DFT results

r²SCAN gives Rh₃Pb₂S₂ (R3̄m, No. 166) a formation enthalpy of -0.47 eV atom⁻¹.
DFT-LDA gives SrZnGeSe4 (Ama2) (remark: doubtful: it includes the strain energy of another functional's geometry) a formation enthalpy of -0.89 eV atom⁻¹.
r²SCAN predicts that LaSc₂Zr (R3m, No. 160) has a formation enthalpy of 0.08 eV atom⁻¹.
r²SCAN gives KNaCuSi₄O₁₀ (P1̄, No. 2) a formation enthalpy of -2.61 eV atom⁻¹.
HSE06+D3(BJ) predicts that P2OS2 (Cmc21) has a formation enthalpy of -0.47 eV atom⁻¹.
r2SCAN+rVV10 gives La₂CoTiS₅ (Cmc2₁, No. 36) a formation enthalpy of -1.92 eV atom⁻¹.
PET-OMAD-S (machine-learned potential) gives ZrVCu₂Ge₄ (P4mm, No. 99) a formation enthalpy of -0.36 eV atom⁻¹.
r²SCAN gives Ti₄Si (R3̄m, No. 166) (treated as non-magnetic) a formation enthalpy of -0.19 eV atom⁻¹.
r2SCAN+rVV10 gives Cs₂Li₂TiSe₄ (C222, No. 21) a formation enthalpy of -1.51 eV atom⁻¹.
r²SCAN gives SrAs₂O₆ (P3̄1m, No. 162) a formation enthalpy of -1.93 eV atom⁻¹.
r²SCAN gives ErMn₆Ge₆ (P6/mmm, No. 191) a formation enthalpy of -0.29 eV atom⁻¹.
r2SCAN+rVV10 gives Cs₃Lu₂Cl₉ (R3̄c, No. 167) a formation enthalpy of -2.60 eV atom⁻¹.
DFT-LDA gives Hg8Bi (P-1) a formation enthalpy of 0.01 eV atom⁻¹.
r²SCAN predicts that HfZn₅ (F4̄3m, No. 216) has a formation enthalpy of 0.01 eV atom⁻¹.
revTPSS predicts that Na₂GeBr₃Cl (Amm2, No. 38) has a formation enthalpy of -1.29 eV atom⁻¹.
r²SCAN predicts that Ti₂NbCr₃Si₃ (Amm2, No. 38) has a formation enthalpy of -0.52 eV atom⁻¹.
DFT-LDA gives ordered In₀.₆Al₀.₄P₀.₆As₀.₄ (R3m, No. 160) (remark: doubtful: it includes the strain energy of another functional's geometry) a formation enthalpy of -0.32 eV atom⁻¹.
r²SCAN gives MgZr₄InC₂ (P6̄m2, No. 187) a formation enthalpy of -0.71 eV atom⁻¹.
HSE gives Sn₃Mg₃Se₅Te (P3m1, No. 156) a formation enthalpy of -0.71 eV atom⁻¹.
r²SCAN predicts that TlIrF₆ (R3̄, No. 148) has a formation enthalpy of -1.84 eV atom⁻¹.
SCAN+rVV10 predicts that TiW₂Re₄ (I4mm, No. 107) has a formation enthalpy of -0.08 eV atom⁻¹.
r²SCAN gives Bi6Cr5Se16 (P-1) a formation enthalpy of -0.57 eV atom⁻¹.
MS-PBEl predicts that ZrSn3Se6Te2 (P3m1) (remark: doubtful: it includes the strain energy of another functional's geometry) has a formation enthalpy of -0.49 eV atom⁻¹.
r²SCAN predicts that Li2ZnSn2 (I41/amd) has a formation enthalpy of -0.32 eV atom⁻¹.
GGA-PBEsol predicts that Ti₃IrN (Cmcm, No. 63) has a formation enthalpy of -1.24 eV atom⁻¹.
r2SCAN+rVV10 predicts that CaPdIn (Pnma, No. 62) has a formation enthalpy of -0.76 eV atom⁻¹.
HSE predicts that ordered SrHf₀.₅Zr₀.₅Sb₂ (P2/m, No. 10) (remark: doubtful: it includes the strain energy of another functional's geometry) has a formation enthalpy of -0.92 eV atom⁻¹.
rVV10 predicts that zinc-blende GaN has a formation enthalpy of -0.49 eV atom⁻¹. In the lab, GaN (P63mc) shows a formation enthalpy of -100 kJ/mol, or -0.54 eV/atom.
GGA-PBEsol gives Fe₅AlSi₄ (P4/mmm, No. 123) a formation enthalpy of -0.63 eV atom⁻¹.
r2SCAN+rVV10 predicts that Ti2Te3 (P21/m) has a formation enthalpy of -0.87 eV atom⁻¹.
r²SCAN gives SrThF₆ (R3̄, No. 148) a formation enthalpy of -4.26 eV atom⁻¹.
r²SCAN predicts that Np₂C₃ (I4̄3d, No. 220) has a formation enthalpy of -0.30 eV atom⁻¹.